At the r2SCAN+U level, KPuIrO6 in Imma, orthorhombic shows a theoretical band gap of 0.0 eV. At the r2SCAN level, RhCo6Al in P-6m2 shows a net spin moment of 1.3 Bohr magnetons per atom. At the r2SCAN+rVV10 with HSE06 band edges level, the CdSe (11-20) [P63mc]/CuInS2 (101) [I-42d] interface shows a valence band step from CuInS2 to CdSe of -0.52 eV and a conduction band step from CuInS2 to CdSe of -0.25 eV. At the r2SCAN and r2SCAN+rVV10 level, B1 cesium hydride shows a highest polar longitudinal optical phonon frequency of 726 1/cm. At the r2SCAN level, the (301) surface of ScGe2TaO8 in I-4m2 (ending in Ge over TaO3 and, on the other side, ending in Ge over 2 O) shows an avg. surface energy γs of 1.27 J/m² and an average isotropic surface stress (positive = tensile) of 0.5 N/m. According to WC, TiTa2Ge2 in P4/mbm (+6.75% shear strain between [001] and [100]) has a density of states within about 0.2 eV of the Fermi energy of 0.349 states/eV per atom. At the r2SCAN+rVV10 level, CsBeP in P4/nmm, tetragonal shows a mean atoms-in-molecules (AIM) basin volume for Cs of 42.6 Å3, a mean atoms-in-molecules (AIM) basin volume for Be of 2.5 Å3 and a mean atoms-in-molecules (AIM) basin volume for P of 32.4 Å3. According to r2SCAN, Ce2ZrO6 in C2/c, monoclinic has a theoretical lowest direct bandgap of 2.24 eV. At the r2SCAN+rVV10 level, RbK2US4 in P2/m, monoclinic shows an energy above hull (E_hull) of 52 meV atom⁻¹, a cohesive energy Ec of 4.20 eV/atom, a D_calc of 3.77 g/cm^3 and a formation energy per atom including spin-orbit coupling of -1.583 eV/atom. According to r2SCAN, LaIr2Ga5 in Immm, orthorhombic has an unscreened plasma energy of the conduction electrons of 4.72 eV, a smallest principal Drude plasma energy ħω_p of 4.03 eV, a position of the lowest plasmon resonance of 14.36 eV, a Q_LSP (−ε′/ε″) at 633 nm of 0.07, a solar absorptance at zero transmittance of 42 % and a luminous transmittance of a 10 nm thick film of 27 %. According to r2SCAN, SrPtSi2 in R-3m, rhombohedral has an unscreened plasma energy of the conduction electrons of 4.60 eV, a smallest principal Drude plasma energy ħω_p of 3.29 eV, a position of the lowest plasmon resonance of 15.39 eV, a Q_LSP (−ε′/ε″) at 633 nm of 0.04, a solar absorptance at zero transmittance of 52 % and a luminous transmittance of a 10 nm thick film of 44 %. According to r2SCAN, Pb2(BO3)F in P63/m, hexagonal has a Pb c-axis RMS displacement at 298 K of 0.104 Å, an rms displacement of Pb perpendicular to c at 298 K of 0.113 Å, a B c-axis RMS displacement at 298 K of 0.104 Å, an rms displacement of B perpendicular to c at 298 K of 0.104 Å, an O c-axis RMS displacement at 298 K of 0.119 Å and an rms displacement of O perpendicular to c at 298 K of 0.129 Å. At the r2SCAN level, V2FePd in P4/mmm, tetragonal shows a theoretical band gap of 0.0 eV. At the r2SCAN+rVV10 level, a neutral Ge vacancy in GeNb2Te4 in P21/c shows a vacancy-induced Δμ_tot of 0.00 μB. Experiment gives CdSe (P63mc) a volume of 28.05 Å³/atom (diffraction). According to LDA, zinc-blende cadmium selenide in F-43m, cubic has a cell volume per atom of 28 Å³ per atom. According to r2SCAN+U, BaCo4InO7 in P1, triclinic has a √⟨u²⟩ per Cartesian component for Ba at 0 K of 0.043 Å, a √⟨u²⟩ per Cartesian component for Co at 0 K of 0.043 Å, a √⟨u²⟩ per Cartesian component for In at 0 K of 0.034 Å and a √⟨u²⟩ per Cartesian component for O at 0 K of 0.063 Å.